First-principles data

Zr3GeO8 (space group No. 121) | PBE0 | theoretical direct band gap 6.74 eV | theoretical band gap in the presence of spin-orbit coupling 6.53 eV | density 6.03 g/cm^3 | energy relative to competing phases 5 meV per atom
C15H11BrF3NO2S (space group P21) | HSE | theoretical direct band gap 4.66 eV | theoretical band gap in the presence of spin-orbit coupling 4.66 eV
MoSe2Cl12 (space group No. 43) | HSE | theoretical direct band gap 1.52 eV
RbAgGeF6 (space group No. 149) | HSE | theoretical direct band gap 5.00 eV | theoretical band gap in the presence of spin-orbit coupling 4.87 eV | theoretical smallest same-k valence-to-conduction gap with SOC 4.87 eV
RbKThBr6 (space group No. 163) | HSE | theoretical direct band gap 5.72 eV | theoretical band gap in the presence of spin-orbit coupling 5.59 eV | theoretical smallest same-k valence-to-conduction gap with SOC 5.60 eV
ZnBeSe2 (space group No. 31) | HSE | theoretical direct band gap 3.43 eV | theoretical band gap in the presence of spin-orbit coupling 3.37 eV
CaMg(AsO4)F (space group C2/c) | HSE | theoretical direct band gap 6.33 eV | theoretical band gap in the presence of spin-orbit coupling 6.33 eV | density 3.76 g/cm^3 | energy relative to competing phases -25 meV per atom [experiment: density = 3.77 g/cm³ (tilasite, single crystal)]
xenotime yttrium phosphate, on the r2SCAN structure | G0W0@r2SCAN, plus r2SCAN's shift by spin-orbit coupling | theoretical direct band gap 9.29 eV [experiment: optical gap = 8.55 eV (powder, 7 K, exciton peak in VUV luminescence excitation spectrum)]